Simulation summary

| crystal | space group | system | method | remark | result | measured |
|---|---|---|---|---|---|---|
| Nb2TcOs | Fm-3m | - | the RPA on formation and cohesion (on r²SCAN's orbitals) | - | cohesive energy E_coh from ACFDT-RPA 7.68 eV atom⁻¹; E_f (RPA) -0.30 eV atom⁻¹ | - |
| ReSSe | F-43m | - | LAK | - | ΔEf -0.53 eV atom⁻¹ | - |
| Ag1 As1 Au1 Ba2 P1 | Cm | - | DFT-PBEsol | doubtful: it relaxed to a cell whose proportions differ from the given one's by over 8% | ΔEf -0.86 eV atom⁻¹ | - |
| rock-salt magnesium oxide | - | substitutional Na on the Mg site complexed with substitutional N on the O site | hybrid DFT (HSE06) | N_O–Na_Mg(+4) may not be converged | (+4/+3) charge transition level above the VBM 0.21 eV; (+4/+3) charge transition level below the CBM 6.34 eV | - |
| B2 O5 Sn2 | P1 | electrons | HSE06 + SOC | - | largest ratio of power factor to scattering time at 300 K 5.4 ×10¹⁰ W/(m K² s); largest ratio of power factor to scattering time at 600 K 15 ×10¹⁰ W/(m K² s); largest ratio of power factor to scattering time at 900 K 21 ×10¹⁰ W/(m K² s) | - |
| Ga2 La1 Mg1 Pd4 | R-3m | - | DFT (r2SCAN) | - | closest Mg–Pd contact distance 2.56 Å; closest Pd–Ga contact distance 2.60 Å; closest La–Pd contact distance 3.11 Å | - |
| Cu1 In3 Sb2 Te2 | P-4m2 | T/K = 300 | r²SCAN+rVV10 | - | ω at 50% κph accumulation 30 cm⁻¹; ω at 90% κph accumulation 64 cm⁻¹ | - |
| melt-quenched amorphous GeSeS (atomic ratio Ge:Se:S = 20:71:9) | - | - | r²SCAN with HSE06's shift | a learned potential made the glass; this method failed a lab check: Tauc gap, between like materials | calculated Tauc bandgap Eg 1.827 eV | - |
| SnV3O9 | Cc | - | r²SCAN+U and HSE06 | - | C44 15.8 GPa; C55 36.6 GPa; C66 35.4 GPa; C15 -8.0 GPa; C25 5.7 GPa; C35 9.5 GPa | - |
| Fe1 H6 Mn1 Rb2 | P-3m1 | - | DFT (r2SCAN) | - | net magnetization 0.39 T | - |
| C20H14MnO10 | P-1 | - | LDA+U | - | cell volume per atom 8.6 Å^3/atom | volume 9.92 Å³/atom (293 K, diffraction) |
| LaAuSb | P63mc | - | DFT-PBEsol | - | lowest optical phonon frequency at Γ (imaginary shown as negative) 18.23 cm⁻¹ | - |